formula & space group & system & theory & average volume per atom [Å^3/atom] & measured \\
\hline
NdPt$_{2}$Ge$_{2}$ & I4/mmm, no. 139 & - & r²SCAN+rVV10 & 18.9 & - \\
2H-silicon & - & +1.5% biaxial strain in the (10-10) plane & modified Tersoff (force field) & 20.5 & unstrained Si (Fd-3m): volume = 20.02 Å³/atom (diffraction) \\
zinc tetracyanoplatinate & I$\bar{4}$m2, no. 119 & - & r²SCAN & 18.1 & - \\
Ti4Ni9Pd3 & Amm2 & - & r²SCAN & 12.3 & - \\
SrBiO2Br & Cmcm & - & r²SCAN+rVV10 & 20.7 & volume = 20.88 Å³/atom (diffraction) \\
Ca$_{3}$Lu$_{2}$Ge$_{3}$ & P6$_{3}$/mcm, no. 193 & - & r²SCAN & 25.7 & - \\
Pb3Ti7O20 & Cmmm & - & r²SCAN+rVV10 & 11.3 & - \\
Ni$_{3}$Ga$_{7}$ & Im$\bar{3}$m, no. 229 & - & PBE & 15.2 & - \\
Hf$_{3}$HgB$_{4}$ & R$\bar{3}$m, no. 166 & - & r²SCAN & 12.7 & - \\
ordered Zr$_{0.5}$Ti$_{0.5}$Te$_{2}$ & P$\bar{3}$m1, no. 164 & - & r²SCAN+D4 & 29.4 & - \\
Sr3Bi2O3Te3 & R3m & - & r²SCAN+rVV10 & 26.7 & - \\
cesium platinide & Pnma, no. 62 & - & PBE & 42.0 & - \\
YCrI & P$\bar{3}$m1, no. 164 & - & r²SCAN+rVV10 & 29.4 & - \\
CsAgHg$_{2}$I$_{6}$ & P1, no. 1 & - & r²SCAN+rVV10 & 40.8 & - \\
Tl$_{4}$WO$_{5}$ & P2$_{1}$, no. 4 & - & r²SCAN & 24.8 & - \\
γ-TiCu & P4/nmm & -1.2% biaxial strain in the (110) plane & EAM (force field) & 14.6 & unstrained TiCu (P4/nmm): volume = 14.22 Å³/atom (diffraction) \\
Tl$_{2}$PtF$_{6}$ & P$\bar{3}$m1, no. 164 & - & HSE06 & 17.6 & - \\
Cu2AlTeI3 & Cm & - & HSE06+D3 & 29.2 & - \\
BaHfN$_{2}$ & P4/nmm, no. 129 & - & PBE & 18.2 & - \\
zinc-blende ZnS & F$\bar{4}$3m, no. 216 & -1% uniaxial strain along [110] & MACE-MPA-0 (machine-learned potential) & 20.1 & unstrained ZnS (F-43m): volume = 19.84 Å³/atom (diffraction) \\
Zr$_{6}$TiMo$_{9}$Si$_{2}$ & P$\bar{3}$m1, no. 164 & - & PBE & 17.8 & - \\
ordered SrTe$_{0.5}$S$_{0.5}$ & R$\bar{3}$m, no. 166 & - & r²SCAN & 32.3 & - \\
rhombohedral lanthanum aluminum oxide & R$\bar{3}$c, no. 167 & at 8 GPa & PET-MAD-S 1.6 (machine-learned potential) & 10.4 & LaAlO3 (R-3c) at ambient pressure: volume = 11.05 Å³/atom (diffraction) \\
Tl$_{2}$Sn$_{2}$S$_{5}$ & C2/c, no. 15 & - & PBE & 30.7 & volume = 25.97 Å³/atom (diffraction) \\
Pd$_{6}$SnBi$_{2}$ & I4mm, no. 107 & - & r²SCAN & 19.3 & - \\
LiRuGa$_{2}$ & Fm$\bar{3}$m, no. 225 & - & PBE & 14.0 & volume = 14.03 Å³/atom (diffraction) \\
Fe$_{3}$Ir$_{4}$Al & P$\bar{3}$m1, no. 164 & - & r²SCAN & 13.4 & - \\
TiZn$_{2}$ & P6$_{3}$/mmc, no. 194 & - & PBE & 15.2 & volume = 15.19 Å³/atom (diffraction) \\
Sc$_{2}$Be$_{2}$P & R$\bar{3}$m, no. 166 & - & r²SCAN & 15.3 & - \\
LiBeP & P6$_{3}$/mmc, no. 194 & - & HSE06 & 13.9 & LiBeP (P4/nmm): volume = 13.15 Å³/atom (diffraction) \\
ZrTiSi4 & Amm2 & - & PET-OMat-S (machine-learned potential) & 15.6 & - \\
rock-salt lead(II) selenide & - & at 6 GPa & GFN1-xTB (tight binding) & 24.6 & PbSe (Fm-3m) at ambient pressure: volume = 28.45 Å³/atom (120 K, diffraction) \\